Computed values

Compound, Space group, System, Functional, Calculated band gap [eV], lab value
tetragonal Co₂LaB₂C, #139, -, r2SCAN meta-GGA, 0.00, -
rhombohedral barium silicofluoride (BaSiF₆), #166, -, B3LYP, 10.31, -
platinum (Pt), -, -2.4% strain applied along the [110] axis, DFT (PBEsol), 0.00, "unstrained Pt (Fm-3m): band gap 0 eV (a metal, no gap)"
hexagonal LuTeF, #194, -, HSE06 hybrid DFT, 1.09, -
cubic ScLuF₆, #225, -, r2SCAN0, 10.77, -
α-quartz silicon(IV) oxide, -, (0001)-plane biaxial strain: +0.5%, GLLB-SC, 9.77, "unstrained SiO2 (quartz, P3121): band gap 9.0 eV (approximate)"
hexagonal barium oxide chloride (Ba₄OCl₆), #186, -, GW (G0W0 from r2SCAN), 6.74, -
orthorhombic In₄NaBr₅, #63, -, r2SCAN+rVV10, 1.02, -